LiTaF6 [R-3] by r²SCAN -> rms atomic displacement of lithium per Cartesian direction at 298 K 0.139 Å, rms atomic displacement of tantalum per Cartesian direction at 298 K 0.105 Å, rms atomic displacement of fluorine per Cartesian direction at 298 K 0.145 Å
ordered Mg0.5Zn0.5O [P3m1] by LDA -> theoretical largest spacing between adjacent energy levels near the Fermi level 1.438 eV, theoretical E_gap (HOMO-LUMO) 1.438 eV; vs measured: Mg0.5Zn0.5O (alloy, P63mc): band gap 4.5 eV (film)
Ca2Cr3O8 [P-1] by r2SCAN+U -> m_e* 3.60 m0
CaZnSn [P63mc], at 1 GPa by r²SCAN -> lowest Γ-point phonon frequency excluding acoustic modes (imaginary reported as negative) 92.44 1/cm
Li4(BH4)(NH2)3 [I2_13] by r²SCAN -> maximum Pockels coefficient r_max 0.12 pm/V, maximum electro-optic figure of merit n³r 0.50 pm/V, highest n³r normalized by the relative permittivity in the field direction 0.09 pm/V, refractive index 1.593
Al8PAs5Sb2 [R3m], (11-20) plane strained biaxially by +1% by PET-OMat-S (machine-learned potential) -> cell volume per atom 25.1 Å³/atom
P63/mmc Cr2AlC(0001) on P-3m1 AgScSe2(10-10) by r2SCAN+rVV10 -> minimum interfacial distance 2.39 Å
KGeBrF2 [P21/m] by r2SCAN+rVV10 -> hole effective mass along the a axis 0.72 m0, effective hole mass parallel to b 4.0 m0, m_h* (⊥ ab plane) 27 m0
Cd2P6O17 [P2_1/c], C atom occupying an O lattice site (CO), 2a position (0, 0, 0), optimal growth conditions for forming this defect by r2SCAN with HSE06 band edges (remark: By its imaginary polar vibration the perfect crystal would distort at 0 K, and these numbers are for the undistorted form) -> E_form (E_F at midgap) 3.89 eV
Cs2PtPa3O12 [R-3m] by r²SCAN -> E above hull 111 meV/atom, cohesive energy per atom 5.93 eV per atom, crystal density 6.42 g/cm^3, heat of formation with spin-orbit effects included -2.611 eV per atom
Zn2PbSiAs4 [I-4] by r²SCAN -> crystal density 5.77 g/cm^3, ΔE vs. competing phases 42 meV/atom, cohesive energy per atom 2.93 eV per atom
CaPdCu2Ga4 [R-3m] by r²SCAN -> shortest Cu–Ga bond length 2.49 Å, shortest Pd–Ga bond length 2.64 Å, shortest Ca–Ga bond length 3.09 Å
Ca2In2S5 [P-3m1], sheet, 2 layers by rVV10 -> cleavage energy E_cl 0.33 J m-2
a-B39N27H23Si11 (2.801 g/cm3) by r2SCAN+rVV10 (remark: a learned potential made the glass; the glass is under strong stress) -> harmonic phonon specific heat at 100 K 0.142 J/(g K), harmonic phonon specific heat at 150 K 0.312 J/(g K), harmonic phonon specific heat at 200 K 0.501 J/(g K), harmonic phonon specific heat at 250 K 0.690 J/(g K), harmonic phonon specific heat at room temperature 0.867 J/(g K), harmonic phonon specific heat at 400 K 1.16 J/(g K)
TiAuGa2 [P4/mmm], (101) face by r²SCAN -> work function φ 4.36 eV
α-CrF4 [P42/mnm] by r2SCAN+U+rVV10 -> hole effective mass along the c axis 10 m0